Reported measurements

C7H6AgF3N2O2 (P-1, 42 atoms per cell, 293 K, diffraction) | measured | unit cell volume 457.7 Å³, or 10.90 Å³ per atom
TlCdSb (Pnma, 12 atoms per cell, diffraction) | measured | unit cell volume 340.1 Å³, or 28.34 Å³ per atom
BaCrO4 (Pnma, 24 atoms per cell, powder X-ray diffraction at ambient conditions) | measured | unit cell volume 369.5 Å³, or 15.40 Å³ per atom
Ho6WO12 (R-3, hexagonal axes, 57 atoms per cell, diffraction) | measured | unit cell volume 768.1 Å³, or 13.48 Å³ per atom